{"compound": "Li2PdCl6", "space_group": "R-3", "method": "HSE06+D3", "calculated band-gap energy [eV]": 2.82}
{"compound": "Ni3ZnN", "space_group": "Pm-3m", "method": "r²SCAN", "calculated band-gap energy [eV]": 0.00, "lab value": "band gap = 0 eV (perovskite, a metal, no gap)"}
{"compound": "Ti2SbN", "space_group": "P63/mmc", "method": "r²SCAN", "calculated band-gap energy [eV]": 0.00}
{"compound": "Ba3In2S5Cl2", "space_group": "Imm2", "method": "r2SCAN+rVV10", "calculated band-gap energy [eV]": 1.97}
{"compound": "Nb2CS MAX phase", "space_group": "P63/mmc", "method": "PBE", "calculated band-gap energy [eV]": 0.00, "lab value": "band gap = 0 eV (a metal, no gap)"}
{"compound": "Li2ZnB2O5", "space_group": "P21", "method": "r²SCAN", "calculated band-gap energy [eV]": 5.20}
{"compound": "HgScSI", "space_group": "Pmmn", "method": "HSE06", "calculated band-gap energy [eV]": 0.00}
{"compound": "ThGeO4", "space_group": "I41/amd", "method": "HSE06", "calculated band-gap energy [eV]": 5.77}
{"compound": "CuZn", "space_group": "Pm-3m", "system": "at the lattice parameters of AuZn", "method": "revPBE", "calculated band-gap energy [eV]": 0.00, "lab value": "unstrained CuZn (Pm-3m): band gap = 0 eV (metallic, no gap)"}
{"compound": "Na3ZnGaO4", "space_group": "Pc", "method": "r²SCAN", "calculated band-gap energy [eV]": 2.43}
{"compound": "Cs2PdBr4", "space_group": "Cmce", "method": "r2SCAN+rVV10", "calculated band-gap energy [eV]": 0.88}
{"compound": "CrFeB2", "space_group": "I41md", "system": "uniaxial strain ε = +2% along [110]", "method": "PBE", "calculated band-gap energy [eV]": 0.00}
{"compound": "NbI2Cl3", "space_group": "Pmmn", "method": "HSE06", "calculated band-gap energy [eV]": 2.42}
{"compound": "LiTaO2F2", "space_group": "I-4m2", "method": "HSE06", "calculated band-gap energy [eV]": 3.96}
{"compound": "CsPdCl3", "space_group": "Ibam", "method": "HSE06", "calculated band-gap energy [eV]": 3.07}
{"compound": "SrAlGeH", "space_group": "P3m1", "system": "biaxial ε∥ = -1%, (0001) plane", "method": "HSE06@PBE", "calculated band-gap energy [eV]": 1.19}
{"compound": "ThCr2Si2-type RbCo2Se2", "method": "r²SCAN", "calculated band-gap energy [eV]": 0.00}
{"compound": "Li2O", "space_group": "Fm-3m", "method": "an optimally tuned hybrid", "calculated band-gap energy [eV]": 8.40, "lab value": "band gap = 8.0 eV (single crystal)"}
{"compound": "SrCoO2", "space_group": "Fmmm", "method": "HSE06", "calculated band-gap energy [eV]": 2.28}
{"compound": "ordered Sn0.125Ge0.75Si0.125", "space_group": "P3m1", "method": "PBEsol", "calculated band-gap energy [eV]": 0.00}
{"compound": "rock-salt CaSe", "space_group": "Fm-3m", "method": "PBEsol", "calculated band-gap energy [eV]": 1.88, "lab value": "band gap = 3.85 eV"}
{"compound": "ZnInPO4", "space_group": "Pna21", "method": "HSE06", "calculated band-gap energy [eV]": 3.25}
{"compound": "La2ScInO6", "space_group": "Fm-3m", "method": "PBE", "calculated band-gap energy [eV]": 2.65}
{"compound": "CaMg2Bi2", "space_group": "P-3m1", "system": "P = 2 GPa", "method": "PBEsol", "calculated band-gap energy [eV]": 0.59}
{"compound": "W2MoS3Se3", "space_group": "Cm", "method": "HSE06@PBE", "calculated band-gap energy [eV]": 1.31}
{"compound": "kesterite Cu2ZnSiS4", "space_group": "I-4", "method": "HSE06", "calculated band-gap energy [eV]": 2.99, "lab value": "Cu2ZnSiS4 (β): band gap = 3.2 eV (approximate value)"}
{"compound": "GaAl2PN2", "space_group": "Cm", "method": "r²SCAN", "calculated band-gap energy [eV]": 0.39}
{"compound": "LiMnPO5", "space_group": "R32", "method": "r2SCAN+U", "calculated band-gap energy [eV]": 2.15}
{"compound": "GaSe", "space_group": "C2/m", "system": "sheet, 1 layer", "method": "HSE06@PBE", "calculated band-gap energy [eV]": 2.39, "lab value": "GaSe (monolayer, P-6m2): band gap = 3.5 eV (monolayer, film, scanning tunnelling spectroscopy)"}
{"compound": "rock-salt SrO", "method": "LDA", "calculated band-gap energy [eV]": 3.15, "lab value": "band gap = 6.0 eV"}
{"compound": "Sr4As2BrCl", "space_group": "P2/m", "method": "HSE06", "calculated band-gap energy [eV]": 2.01}
{"compound": "face-centered cubic Au", "system": "P = 2 GPa", "method": "PBE", "calculated band-gap energy [eV]": 0.00, "lab value": "Au (Fm-3m) at ambient pressure: band gap = 0 eV (a metal, no gap)"}